First-principles data

HSE03 predicts that RhPt2Bi4 (C2/m) has a near-Fermi-level density of states (DOS, window half-width ≈ 0.4 eV) of 0.416 states/eV per atom.

r2SCAN+rVV10 gives beta-TeI (at 300 K) a median heat-carrier speed in the most thermally conductive direction of 1.1 km/s and a median phonon scattering time for heat-carrying modes in the direction of best heat conduction of 5.6 ps.

r2SCAN predicts that Ti3Se2 (I4/mmm) has a bulk resistivity at room temperature of 36.0 μΩ cm.

r2SCAN gives TaNb2Pd (#65) a modulus of rigidity (G) of 63.0 GPa, a tensile modulus of 170 GPa, a lateral contraction ratio ν of 0.35, a volumetric mass density of 11.5 g/cm³, a bulk modulus (K) of 193 GPa and a universal anisotropy factor AU of 0.63.

r2SCAN shifted to the HSE06 gap predicts that LiRa3IrO6 (#15) has a calculated blueshift of the absorption onset from the bandgap of 0.08 eV, an energy at which direct absorption first reaches 10 per micrometre of 2.04 eV and an ideal solar cell efficiency for a 0.5 μm thick absorber with direct absorption only of 20.5 %.

a dielectric-dependent hybrid+SOC predicts that the interface of LaGaxSc1−xO3 (x = 0.5) with KxNa1−xSbO3 (x = 0.5), pseudomorphic on GdScO3(001) has a valence band offset ΔEv (positive if lower in K0.5Na0.5SbO3) of 0.567 eV, a calculated energy gap of LaGa0.5Sc0.5O3 of 6.58 eV and a calculated energy gap of K0.5Na0.5SbO3 of 2.19 eV.

r2SCAN predicts that Mg2SiO4 (#36) (at 20 GPa) has an average volume per atom of 8.0 A^3/atom. Experimentally, Mg2SiO4 (Pnma) at ambient pressure has a volume of 10.37 Å³/atom (diffraction).

r2SCAN gives sillenite Bi12SiO20 (remark: signs depend on the cell's orientation) a piezoelectric coefficient e14 of 1.37 C/m². When Bi12SiO20 (I23) is measured, the piezoelectric coefficient e14 is 1 C/m² (cubic, single crystal).

r2SCAN gives YPt2Zn (#62) an average volume per atom of 18.0 A^3/atom.

HSEsol predicts that AgAuBr2 (C2/m) has a ΔEf of -0.25 eV/atom.

r2SCAN+rVV10 predicts that P-3m1 MgCl2(0001) on P-3m1 PtS2(0001) has a work of separation per unit area of 0.252 J/m^2, a minimum interfacial distance of 3.63 Å and an interface dipole barrier of -0.159 eV.

r2SCAN+rVV10 gives TeS (#19) a modulus of rigidity (G) of 5.1 GPa, a tensile modulus of 13.0 GPa, a lateral contraction ratio ν of 0.28, a volumetric mass density of 4.11 g/cm³, a bulk modulus (K) of 8.6 GPa and a universal anisotropy factor AU of 2.5.

r2SCAN predicts that α-BaZrF6 has a vibrational free energy F_vib at T = 50 K of 48 meV per atom, a vibrational free energy F_vib at T = 100 K of 46 meV per atom, a vibrational free energy F_vib at T = 200 K of 32 meV per atom, a vibrational free energy F_vib at T = 298 K of 9 meV per atom, a vibrational free energy F_vib at T = 600 K of -101 meV per atom and a vibrational free energy F_vib at T = 1000 K of -303 meV per atom.

r2SCAN gives PrMg3 (#225) a plasma energy ħω_p of 4.3 eV, an RMS Fermi speed of 0.64 ×10⁶ m/s, an electronic density of states N(EF) for both spin directions of 0.45 per eV per atom, a λe-ph of 0.31, an electron–phonon transport coupling constant λtr of 0.33 and a phonon energy at which the cumulative transport electron-phonon coupling reaches half its total of 9.0 meV.

r2SCAN+U predicts that Cs2RbMo3F12 (R-3m) has a 5p-projected electron count per Cs site in the occupied bands of 6.0, a centroid of the occupied Cs 5p PDOS (E_VBM = 0) of -7.19 eV, a 4p-projected electron count per Rb site in the occupied bands of 6.0, a centroid of the occupied Rb 4p PDOS (E_VBM = 0) of -9.31 eV, a 4d-projected electron count per Mo site in the occupied bands of 3.8 and a centroid of the occupied Mo 4d PDOS (E_VBM = 0) of -2.80 eV.

r2SCAN predicts that Pd3GaAs (Pmc21) has a CIELAB lightness L* of 79, a colour parameter a* of 2, a CIE 1976 b* coordinate of 1 and a chroma (C*ab) of 2.